DFT results

CoFeTiSi (space group F-43m), (001) in-plane biaxial strain of +1.5%; WC; total magnetic moment per atom: 0.25 μ_B/atom [lab value: unstrained CoFeTiSi (F-43m): saturation moment per atom 0.3108 μB (magnetometry)]
TaTiCrC₃ (space group Imm2); r2SCAN; total magnetic moment per atom: 0.40 μ_B/atom
MnCrHf₂ (space group Fm-3m), [111] axis strained uniaxially by -1%; HSE06; total magnetic moment per atom: 0.73 μ_B/atom
BaMn(CO3)2 (space group R-3); r²SCAN+U; total magnetic moment per atom: 0.00 μ_B/atom